{"compound": "Nb", "space_group": "Im-3m", "system": "under an applied pressure of 6 GPa", "expt.": "Nb (A2, Im-3m) at ambient pressure: heat capacity 5.95 cal/(mol K) (298 K); Nb (Im-3m) at ambient pressure: Grüneisen parameter 1.68 (at normal volume (V/V0 = 1)), standard entropy 36.4 J/(mol K) (298.15 K, evaluated compilation); Nb (bcc, Im-3m) at ambient pressure: linear thermal expansion coefficient 7.31 10⁻⁶/K (291 to 573 K)", "method": "PBE", "mean linear thermal expansivity at room temperature [10⁻⁶/K]": 6.585, "Grüneisen parameter at room temperature": 1.602, "constant-pressure heat capacity at room temperature [J/(mol K)]": 25.01, "third-law entropy at 298.15 K [J/(mol K)]": 35.10}